compound & method & cell volume V [Å³] \\
\hline
Ba2B4Se13 (P21/c, 76 atoms per cell, diffraction) & experiment & 1851 \\
GeTe (NaCl type, Fm-3m, Z = 4, high-temperature cubic phase, above about 720 K) & experiment & 217 \\
RbNaMgP2O7 (Pna21, 48 atoms per cell, 298 K, diffraction) & experiment & 722.7 \\
TcAl12 (body-centred cubic, Im-3, 26 atoms per cell) & experiment & 426.4 \\
Co (β, fcc, Fm-3m, 4 atoms per cell, 298 K) & experiment & 44.51 \\
Nb3S4 (hexagonal, P63/m, 14 atoms per cell) & experiment & 268.5 \\
Cs2KU2Si4O14 (Cmmm, 46 atoms per cell, 296 K, diffraction) & experiment & 755.5 \\
Fe2CoGe (F-43m, Z = 4, polycrystal, 295 K, X-ray diffraction) & experiment & 193.1 \\
RbAgF3 (I4/mcm, Z = 4, powder, X-ray diffraction) & experiment & 338.7 \\
Cs3Cr2Br9 (P63/mmc, Z = 2, diffraction) & experiment & 912.9 \\
NbN (B8_1, P63/mmc, Z = 2) & experiment & 42.22 \\
ZnPH7C4N2O3 (P212121, Z = 4, 100 K, diffraction) & experiment & 734.8 \\
Te2Mo3Se7Br10 (P-1, Z = 2, 295 K, diffraction) & experiment & 1359 \\
Mg10Ge3H4O18 (Pnn2, 70 atoms per cell, diffraction) & experiment & 651.4 \\
CaMg2 (MgZn2 type (C14), P63/mmc, Z = 4) & experiment & 338.4 \\
H8C4SNClO2 (P21/c, Z = 4, 173 K, diffraction) & experiment & 731.2 \\
ZrV2 (Fd-3m, Z = 8, hydrogen-free compound) & experiment & 411.8 \\
Ho7FeI12 (R-3, hexagonal axes, Z = 3, 293 K, diffraction) & experiment & 2153 \\
NaLuO2 (R-3m, hexagonal axes, Z = 3, powder XRD) & experiment & 159.3 \\
Ba3SmInS6 (R-3c, hexagonal axes, 66 atoms per cell, 153 K, diffraction) & experiment & 1746 \\
AsC2S3NF8 (P-1, 30 atoms per cell, 173 K, diffraction) & experiment & 436.6 \\
Nd2Te4MoO14 (P-1, Z = 2, 293 K, diffraction) & experiment & 664.7 \\
AgI (iodargyrite, zincite type, P63mc, Z = 2, 298 K, X-ray diffraction) & experiment & 137.2 \\
C7H6BrN3O (P-1, Z = 2, 293 K, diffraction) & experiment & 399.1 \\
GaP3H2O10 (P21/c, 64 atoms per cell, diffraction) & experiment & 720.5 \\
Ba3In2P6H6O18 (R-3, hexagonal axes, 210 atoms per cell, 293 K, diffraction) & experiment & 2930 \\
Hf6FeSn2 (P-62m, Z = 1, polycrystal, powder X-ray diffraction) & experiment & 185.2 \\
C5H10P3O2N3Cl4 (P-1, Z = 2, 120 K, diffraction) & experiment & 716.6 \\
FeSn (P6/mmm, 6 atoms per cell, powder X-ray diffraction) & experiment & 108 \\
Sc2Si4Ru3 (C2/c, 72 atoms per cell, 293 K, diffraction) & experiment & 1062 \\
TiCl3 (α, R-3, hexagonal axes, 24 atoms per cell) & experiment & 568.7 \\
UO2 (fluorite, Fm-3m, Z = 4) & experiment & 162.5 \\